DFT results

## triclinic Al1 F8 Na1 Pb2 (space group P-1)
DFT-HSE06 results
theoretical Eg^dir: 6.18 eV
theoretical E_gap with SO coupling: 5.70 eV
theoretical direct band gap with SOC: 5.83 eV

## CuAl (space group P6/mmm)
DFT-r2SCAN results
R at λ = 450 nm: 52 %
R at λ = 550 nm: 53 %
R at λ = 633 nm: 63 %
R at λ = 650 nm: 66 %

## tetragonal Ag2 Sc1 Zn1 (space group I-4m2)
DFT-r2SCAN results
nearest-neighbour Ag–Ag distance: 2.86 Å
closest Sc–Ag contact distance: 2.86 Å
closest Sc–Zn contact distance: 2.86 Å

## orthorhombic Hf1 Mo1 Nb2 (space group Immm)
DFT-r2SCAN results
shear modulus of elasticity: 57.2 GPa
Young's modulus: 154 GPa
Poisson ratio (ν): 0.35
volumetric mass density: 10.5 g/cm^3
bulk modulus under hydrostatic loading: 167 GPa
universal anisotropy index (5G_V/GR + KV/KR − 6): 0.80

## manganotapiolite (manganese tantalate)
r2SCAN+U results
pressure coefficient of the band gap dE_g/dP: -29.0 meV/GPa
theoretical derivative of the band gap with respect to ln V: 5.67 eV
theoretical logarithmic volume derivative of the minimum direct bandgap: 5.67 eV
slope of ln(magnetic moment) vs. ln(volume): 0.12
bulk modulus under hydrostatic loading: 195 GPa

## PtInBi (space group F-43m)
DFT-r2SCAN results
remark: metallic, and in good metals electrons carry most of the heat
bulk-to-shear modulus ratio: 4.34
longitudinal speed of sound: 3.24 km/s
shear wave velocity: 1.36 km/s
average sound speed v_avg: 1.54 km/s
T_Debye: 159 K
amorphous limit of the lattice thermal conductivity: 0.40 W m-1 K-1

## monoclinic Mo2 Ta2 W3 (space group C2/m)
DFT-r2SCAN results
R at λ = 450 nm: 54 %
R at λ = 550 nm: 55 %
R at λ = 633 nm: 58 %
R at λ = 650 nm: 59 %

## La2Au6Tl (space group P-3m1)
DFT (LDA) results
volume: 22 Å3/atom

## NbWMoS6 (space group P3m1)
HSE06+D3(BJ) results
density of electronic states g(E) within roughly 0.4 eV on either side of the Fermi level: 0.217 states/eV per atom

## triclinic C12H8N2O4S3 (space group P-1)
r2SCAN+rVV10 results
average net Bader charge per C atom: 0.02 e
average net Bader charge per H atom: 0.10 e
average net Bader charge per O atom: -0.50 e
average net Bader charge per N atom: 0.32 e
average net Bader charge per S atom: 0.11 e

## rock-salt BaO (space group Fm-3m)
r2SCANh results
optical dielectric constant: 3.71
frequency of the lowest Γ-point optical mode: 110 cm⁻¹
top of the phonon spectrum at Γ with the LO–TO correction applied: 412 cm⁻¹
measured: electronic permittivity 3.9 (from n squared)

## α-SrSiO3 (space group C2/c)
DFT-r2SCAN results
electron-phonon contribution to the band gap temperature coefficient at 300 K (fixed lattice): -0.97 meV/K
band gap ZPR at fixed lattice parameters: -609 meV
electron-phonon renormalization of the band gap at 300 K (fixed lattice): -780 meV

## I4/m Nb5Te4(110) on P-3m1 Ti2O(01-11)
r2SCAN+rVV10 results
work of separation per unit area: 1.68 J/m2
d_min (film–substrate): 2.44 Å
contact potential across the interface: 0.308 eV

## tetragonal Ba5 O21 Yb8 Zn4 (space group I4/m)
DFT-r2SCAN results
E_above_hull: 0.0 meV per atom
E_coh: 5.35 eV per atom
volumetric mass density: 8.46 g/cm^3
formation energy with SOC: -2.957 eV per atom

## monoclinic S5 Tl5 U1 (space group C2/m)
r2SCAN+rVV10 shifted to the HSE06 gap results
refractive index n (λ → ∞): 2.83
optical dielectric constant: 8.01
real part of the complex refractive index at 589 nm: 3.24
Δn (long-wavelength limit): 0.150
birefringence value (Δn) at λ = 589 nm: 0.215
direct absorption onset at α = 1 μm⁻¹: 2.29 eV

## wolframite indium tantalate
G₀W₀@r2SCAN, before the exciton results
theoretical fundamental gap from G0W0 without electron–hole interaction: 5.78 eV

## rhombohedral Au3 Zn3 Zr2 (space group R3m)
DFT-r2SCAN results
bulk modulus B: 135 GPa

## triclinic Mn1 Na4 O4 (space group P-1)
r2SCAN+U results
Bader volume averaged over Na sites: 8.8 Å3
Bader volume averaged over Mn sites: 9.4 Å3
Bader volume averaged over O sites: 18.7 Å3

## BaUZrO6 (space group P-31c)
r2SCAN+SOC results
SOC-induced valence-band spin splitting: 0.00 meV
linear-in-k valence-band spin-splitting parameter: 0.00 eV Å
conduction-band spin splitting: 0.00 meV
conduction-band spin-splitting coefficient α: 0.00 eV Å

## ZrPo (space group P63/mmc)
DFT-PBEsol results
stiffness matrix element C44: 69.96 GPa
ν_VRH: 0.251
polycrystalline longitudinal sound velocity: 3.981 km/s
polycrystalline transverse sound velocity: 2.295 km/s
θD from elastic constants: 258.0 K

## (110)-oriented orthorhombic Mo1 Nb1 Pt4 surface (space group Pmmm), slab thickness = 6.8 Å
DFT-r2SCAN results
E_surf: 2.0 J/m2

## hexagonal gallium nitride
SCAN results
remark: without LO-TO splitting
highest optical phonon frequency at Γ: 689 cm⁻¹
measured: highest zone-centre phonon 692 cm⁻¹ (300 K, inelastic x-ray scattering)

## BaAgN (space group C2/c), +1.2% uniaxial strain along [010]
DFT-r2SCAN results
distance from barium to the furthest atom in its first coordination sphere: 2.956 Å
mean transverse normal strain: -0.408 %

## rhombohedral H1 S1 Se1 U1 (space group R3m)
DFT-HSE06 results
theoretical energy gap: 1.9 eV